Task: estimate the DFT-r2SCAN result for the (010) surface of monoclinic Li2CoGeS4 [Pc] (terminated by LiCoS2 over S).
Answer: local magnetic moment of the topmost Co atoms 2.31 μB

Q: What does r2SCAN+rVV10 give for BaTm2Se4 [Pnma] (at 300 K)?
A: The median group velocity of heat-carrying phonons along the direction of lowest thermal conductivity is 1.4 km/s and the median phonon scattering time for heat-carrying modes in the direction of poorest heat conduction is 22 ps.

Q: What does DFT-r2SCAN give for trigonal Zn3MnS4 [P3m1]?
A: The density is 3.93 g/cm^3, the energy relative to competing phases is 10 meV/atom and the cohesive energy is 3.44 eV/atom.

Q: What does r2SCAN with HSE06 band edges give for Au3In on AlN(000-1) (remark: this method failed its lab check)?
A: The Schottky barrier to the conduction band is 3.69 eV and the Schottky barrier to the valence band is 1.92 eV.

Task: estimate the DFT-PBEsol result for the (100) surface of tetragonal FePt2Ni [I-4m2] (3.7 Å thick film).
Answer: surface energy per unit area 2.35 J m-2

Q: What does r2SCAN+rVV10 give for K2LiAsI6 [R-3]?
A: The electric field gradient Vzz at I is 48.6 ×10²¹ V/m², the asymmetry parameter η of the I EFG tensor is 0.02, the I quadrupolar coupling constant CQ (absolute value) is 808 MHz and the highest nuclear quadrupole resonance frequency of iodine is 242 MHz.

Q: What does r2SCAN+rVV10 and r2SCAN give for orthorhombic MgHg2S3 [Imm2]?
A: The second-order elastic constant C44 is 23.0 GPa, the second-order elastic constant C55 is 22.9 GPa and the second-order elastic constant C66 is 8.5 GPa.

Q: What does DFT-r2SCAN give for orthorhombic Y2NiIrZn [Imm2]?
A: The Bader volume averaged over Y sites is 15.7 Å3, the Bader volume averaged over Ni sites is 19.0 Å3, the Bader volume averaged over Ir sites is 27.8 Å3 and the Bader volume averaged over Zn sites is 17.7 Å3.

Task: estimate the r2SCAN+rVV10 and r2SCAN result for monoclinic ordered AgAlTe1.5Se0.5 [C2].
Answer: second-order elastic constant C46 -0.9 GPa

Q: What does PET-OMat-S (machine-learned potential) give for WNi2 [C2/m]?
A: The heat of formation is 0.01 eV/atom.

Q: What does SCAN0 give for rhombohedral MgHfN2 [R-3m] (under 2.5 GPa)?
A: The mean atomic volume is 10.8 A^3/atom.

Task: estimate the r2SCAN with spin–orbit coupling result for hexagonal Sr3GaN3 [P6_3/m] (remark: The undoped crystal's own electrons and holes change the coefficient by 10 μV/K or more up to 10¹⁹ per cm³ at 900 K, and the second set's often at heavier doping and lower temperature too. Those values, of which some even have their sign reversed, hang on the gap, and on giving electrons and holes the same relaxation time. r2SCAN usually makes a gap too narrow. HSE06 gives these bands a gap of 1.43 eV).
Answer: a-axis electrical conductivity per relaxation time σ/τ of the undoped material at 600 K 0.0023 ×10¹⁸ per Ω m s, a-axis electrical conductivity per relaxation time σ/τ of the undoped material at 900 K 0.074 ×10¹⁸ per Ω m s, ratio of c-axis electrical conductivity to relaxation time at 600 K without doping 0.0016 ×10¹⁸ per Ω m s and ratio of c-axis electrical conductivity to relaxation time at 900 K without doping 0.050 ×10¹⁸ per Ω m s

Q: What does DFT-r2SCAN give for orthorhombic NbFeIr [Imma]?
A: The magnetic moment is 0.76 μB/atom.

Q: What does DFT-r2SCAN give for tetragonal CaCu2Al2 [I4/mmm]?
A: The elastic shear modulus is 37.2 GPa, the E-modulus is 96.4 GPa, the Poisson's ratio is 0.29, the density is 4.15 g/cm^3, the bulk modulus B is 78.2 GPa and the universal anisotropic index is 0.24.

Task: estimate the DFT-r2SCAN result for trigonal Mg2HfPt3 [P-3m1].
Answer: mean atomic volume 16.6 A^3/atom

Task: estimate the DFT-r2SCAN result for NiAs-type CrSe (remark: metallic, and in good metals electrons carry most of the heat).
Answer: bulk modulus divided by modulus of rigidity 3.78, longitudinal wave velocity 4.51 km/s, shear sound velocity 1.99 km/s, average elastic wave velocity vm 2.25 km/s, Debye temperature TD 250 K and κ_min 0.66 W m-1 K-1

Task: estimate the r2SCAN+rVV10 result for a film of Ag(111) on NbN(001) (rock salt structure).
Answer: interfacial cleavage energy 1.65 J m-2, min(W_sep, 2γ_metal) 1.65 J m-2, Young–Dupré contact angle 71 degrees and interfacial separation 2.66 Å

Q: What does DD-r2SCANH give for tetragonal Rb2TiBrCl5 [I4mm] (ε_[110] = +2.25%, uniaxial)?
A: The theoretical E_gap is 4.58 eV.

Q: What does DFT-HSE06 give for rhombohedral CaTiSn(PO4)3 [R3c]?
A: The theoretical E_gap is 2.52 eV.

Q: What does DFT-r2SCAN give for MnP-type PdGe [Pnma] (at 300 K) (remark: metallic, and in good metals electrons carry most of the heat; the lattice part leaves out scattering by electrons, so may be too high)?
A: The κe (Wiedemann–Franz, 300 K) is 48 W m-1 K-1, the phonon thermal conductivity (κph) is 3.8 W m-1 K-1, the κL (isotopically pure) is 3.9 W m-1 K-1, the lattice contribution to the thermal conductivity with 100 nm grains is 2.7 W m-1 K-1, the phonon thermal diffusivity Dph is 1.6 mm²/s, the CV is 2.45 MJ/(m³ K) and the heat-capacity-weighted anharmonic linewidth-to-frequency ratio in percent is 1.9.

Task: estimate the optPBE-vdW result for tetragonal CoNi2Cu [P4/mmm] (using the CoPt2Cu cell parameters).
Answer: magnetic moment 0.75 μB/atom

Task: estimate the r2SCAN with HSE06 band edges result for VB2 on top of AlSb(001) (remark: this method failed its lab check).
Answer: Schottky barrier to the conduction band 0.83 eV and Schottky barrier to the valence band 0.74 eV

Q: What does DFT-r2SCAN give for a neutral vacancy on the copper sublattice in cubic CuBe [Pm-3m] (under copper-rich conditions)?
A: The formation enthalpy is 1.18 eV.

Task: estimate the DFT-r2SCAN result for tetragonal Pd12Pt3Cu [P4/mmm].
Answer: magnetic moment 0.35 μB/atom

Q: What does DFT-r2SCAN give for Heusler Pd2MnAl [Fm-3m]?
A: The ε2^inter(0.5 eV) is 9.6, the ε2^inter(0.75 eV) is 5.8, the ε2^inter(1 eV) is 7.0, the ε2^inter(1.25 eV) is 7.8, the ε2^inter(1.5 eV) is 7.6 and the ε2^inter(2 eV) is 6.6.

Q: What does DFT-r2SCAN give for the (100) surface of tetragonal Hf2WGa2 [P4/mbm] (10.3 Å thick film)?
A: The density of states N(E) averaged over approximately EF ± 0.2 eV is 0.823 states/eV per atom.

Q: What does DFT-r2SCAN give for tetragonal HfNi2Al5 [I4/mmm]?
A: The heat of formation is -0.58 eV/atom.

In experiments on LaC2 (I4/mmm), the bulk modulus is 76.3 GPa (tetragonal CaC2-type, 300 K, synchrotron powder XRD in diamond anvil cell).
Task: estimate the DFT-r2SCAN result for tetragonal LaC2 [I4/mmm].
Answer: bulk modulus K 97 GPa

Task: estimate the DFT-r2SCAN result for HoPS [Pnma] (at 300 K).
Answer: phonon thermal conductivity (κph) 6.4 W m-1 K-1, κL (isotopically pure) 6.4 W m-1 K-1, lattice contribution to the thermal conductivity with 100 nm grains 4.5 W m-1 K-1, phonon thermal diffusivity Dph 3.3 mm²/s, CV 1.91 MJ/(m³ K) and heat-capacity-weighted anharmonic linewidth-to-frequency ratio in percent 0.90

Q: What does DFT-HSE06 give for the (001) surface of spinel Cu2GeO4 [I41/amd] (ending in half a plane of Cu over 2 O, from the bulk band edges)?
A: The E_vac − E_CBM is 5.94 eV.

Task: estimate the PBEsol+DMFT at 600 K with a fixed double counting result for orthorhombic Ti2Pd3 [Cmcm].
Answer: share of the density of states projected onto magnetic ions at the poorer gap edge in dynamical mean-field theory (0 if there is no gap or a wide band sets it) 0.00 %

Q: What does DFT-PBEsol give for rhombohedral Mn2Fe2Co [R3m]?
A: The bulk modulus K is 310 GPa.